With r2SCAN+rVV10, we obtain for PaBaBr6 (C2/m) a Pa-site μ_spin magnitude (incl. SOC) of 0.89 μ_B and a total spin magnetic moment with spin-orbit coupling of 0.94 μB per formula unit. Calculations on Fe2RbSe3 (Cmcm) with r2SCAN+rVV10 yield an electric field gradient Vzz at Rb of 0.78 ×10²¹ V/m², an EFG asymmetry parameter η at the Rb site of 0.29, a size of the Rb NMR quadrupolar coupling CQ of 2.51 MHz, a highest pure quadrupole resonance frequency of rubidium of 1.27 MHz, an electric field gradient Vzz at Fe of 3.41 ×10²¹ V/m² and an EFG asymmetry parameter η at the Fe site of 0.59. With r2SCAN+rVV10, we obtain for CaRbCl3 (R-3c) a formation enthalpy of -2.64 eV atom⁻¹. Calculations on YNiRh2B (P4/mmm) with DFT (r2SCAN) yield a B 2p electron count per atom (filled states) of 2.5 and a boron 2p band centre (filled states only, Fermi level at zero) of -4.73 eV. With AM05, we obtain for ordered Sn0.125Ge0.75Si0.125 (P3m1) a calculated Eg of 0.00 eV. With r2SCAN with HSE06 band edges, we obtain for P substituting for N in Al2C3N6 (R-3c) (remark: further charges may be stable) an unpaired electron count at charge +4 of 0.00, an unpaired electron count at charge +2 of 0.00, an unpaired electron count at charge +1 of 1 and an unpaired electron count at charge 0 of 0.00. With r2SCAN+rVV10, we obtain for Rb2Te5 (C2/m) (at 300 K) a lattice thermal conductivity along the a axis within a single 100 nm grain of 0.72 W/m-K, a κL along b in a single 100 nm grain of 0.53 W/m-K and a lattice thermal conductivity along the c axis within a single 100 nm grain of 0.76 W/m-K. Calculations on a defect pair of Mg substituting for Ga and B substituting for Ga in GaAs with DFT (r2SCAN) yield an E_rel (lowest found at r = 5.67 Å, q = -1, zero at the nearest pair) of 0.06 eV. Calculations on SrLa2Cr2O7 (I4/mmm) with r2SCAN+U yield an electron effective mass mn* (density of states) of 1.1 m0, an effective density of states in the conduction band at 300 K of 3e+19 cm⁻³, a splitting between the lowest CB and the next like-spin CB of 0.63 eV, a hole mass of 3.3 m0, a valence band DOS mass of 5.2 m0 and an effective DOS Nv (T = 300 K) of 2.9e+20 cm⁻³. With DFT (r2SCAN), we obtain for In5Au2Ca (Immm) a plasma frequency of 4.97 eV, an rms band velocity at the Fermi level of 8.65 ×10⁵ m/s, a figure of merit ρ0λ of 18.1 ×10⁻¹⁶ Ω m², a smallest intraband plasma frequency of 4.37 eV, a max. plasma freq. of 5.73 eV and a ρ0λ along the best axis of 13.7 ×10⁻¹⁶ Ω m². With DFT (r2SCAN), we obtain for the amorphous Y0.6La0.4O1.5–GaN interface (remark: a learned potential made the glass) an insulator density of 5.32 g/cm3 and a gate dielectric optical permittivity ε_opt of 3.90. Calculations on rhombohedral FeLaO3 (at p = 5 GPa) with DFT (PBEsol) yield a net magnetization of 0.54 μB per atom. In experiments on FeLaO3 (orthorhombic perovskite, Pnma) at ambient pressure, the saturation moment per atom is 0.0088 μB (single crystal, in a saturating field, weak ferromagnetic moment of canted antiferromagnet). With DFT (r2SCAN), we obtain for Sn3Cu2 (P63/mmc) a mean Bader atomic volume of copper of 15.3 Å^3 and a mean Bader atomic volume of tin of 24.2 Å^3. Calculations on CuYTe2 (Pnma) with hybrid DFT (HSE06) yield a calculated minimum direct band gap of 1.17 eV, a calculated band gap with SOC of 0.90 eV and a calculated lowest direct energy gap with spin–orbit effects of 0.90 eV. In experiments on CuYTe2 (low-temperature trigonal, P-3m1), the band gap is 0.6 eV (ceramic). With DFT (r2SCAN), we obtain for Ti3SiCN (P-3m1) an average volume per atom of 11.6 A^3/atom. With r2SCAN0, we obtain for VAgRb2S4 (Fddd) a calculated minimum direct band gap of 3.47 eV.